Calculated properties

Within phonons alone in PBEsol, at 300 K, orthorhombic rhenium(V) oxide (Cmmm, #65) is found to have an electron mean free path λ (300 K) of 19.6 nm. In experiments on Rb2S (Fm-3m), the volume is 37.31 Å³/atom (diffraction). orthorhombic rubidium sulfide (Pbcm, #57) was studied in DFT-r2SCAN, where its cell volume per atom equals 38 Å^3/atom. Within r2SCAN+rVV10, orthorhombic ordered TlTe$_{0.5}$S$_{1.5}$ (Pnma, #62) is found to have a volumetric mass density of 6.44 g/cm^3, an energy relative to competing phases of -34 meV atom⁻¹ and a cohesive energy E$_{c}$ of 3.02 eV atom⁻¹. tetragonal Al1 Ga2 P2 Sb1 (I$\bar{4}$m2, #119) was studied in DFT-PBEsol, where its transverse sound velocity v$_{t}$ of the polycrystalline aggregate equals 3.105 km/s and its Debye temperature (elastic) equals 362.4 K. Within PBEsol, quasi-harmonic to first order, orthorhombic Ni2 P1 Sn1 (Pnma, #62) is found to have a linear thermal expansivity α averaged from 300 K to 1000 K using the PBEsol functional of 10.9 ×10⁻⁶ K⁻¹, an average linear thermal expansion coefficient at room temperature (PBEsol) of 10.2 ×10⁻⁶ K⁻¹, a mode-averaged Grüneisen parameter at room temperature calculated with the PBEsol functional of 1.60 and a (∂P/∂T)_V at room temperature from PBEsol of 4.26 MPa/K. Within HSE06@PBE, tetragonal Ba1 O6 Pb1 Sn2 (I$\bar{4}$2m, #121) (ε$_{biax}$ = +3% in the (001) plane) is found to have a computed energy gap of 1.9 eV. As measured, BeTe (F-43m) has a smallest direct gap of 4.1 eV (zinc blende, 300 K, optical reflection). zincblende beryllium telluride was studied in HSEsol, where its computed smallest direct gap equals 4.478 eV. Within r2SCAN+rVV10, monoclinic Cu1 S5 Ta1 Zr1 (P2$_{1}$/m, #11) is found to have a computed energy gap of 0.3 eV. Within DFT-r2SCAN, BeAlON (P-3m1) is found to have a net magnetization of 0.0 μB/atom. L21 NbRu$_{2}$Al was studied in PET-OMAD-S (machine-learned potential) (remark: without LO-TO splitting), where its top zone-centre optical mode equals 306 cm-1. rorisite (CaFCl) (P4/nmm, #129) (ε$_{biax}$ = -3% in the (001) plane) was studied in DFT-PBEsol (remark: without LO-TO splitting), where its top zone-centre optical mode equals 361 cm-1. ZrHfC2 (P-6m2) was studied in DFT-PBEsol, where its volumetric mass density equals 8.247 g/cm^3, its mean nearest-neighbour (NN) spacing equals 2.216 Å, its a-axis lattice constant equals 3.838 Å, its c lattice constant equals 4.636 Å and its ⟨d$_{NN}$⟩ (Hf site, 4-fold coordination) equals 2.241 Å. Tl2OsSbO6 (Imm2) was studied in DFT-r2SCAN, where its max. atomic moment equals 1.16 Bohr magnetons, its saturation magnetization equals 0.00 T, its magnitude of the spin polarisation P at the Fermi energy equals 0.0 % and its energy of the lowest non-ferromagnetic order relative to the ferromagnetic state equals -109.7 meV per magnetic atom. monoclinic ordered Si$_{0.125}$Ge$_{0.875}$ (Cm, #8) (ε$_{biax}$ = -1% in the (010) plane) was studied in DFT-PBE, where its electronic DOS in a window of about ±0.2 eV centered on the Fermi energy equals 0.023 states/eV per atom, its energy relative to the unstrained structure equals 2.240 meV atom⁻¹ and its mean in-plane normal stress in the tension-positive convention equals -1.563 GPa. When CsIO3 (R3m) is measured, the volume is 20.37 Å³/atom (296 K, diffraction). Within DFT-PBE, CsIO3 (R3m) is found to have a cell volume per atom of 22 Å^3/atom. Measurements on UMoO6 (P21/c) find a volume of 16.21 Å³/atom (diffraction). rhombohedral uranyl molybdate (R3, #146) was studied in r2SCAN+rVV10, where its cell volume per atom equals 14 Å^3/atom.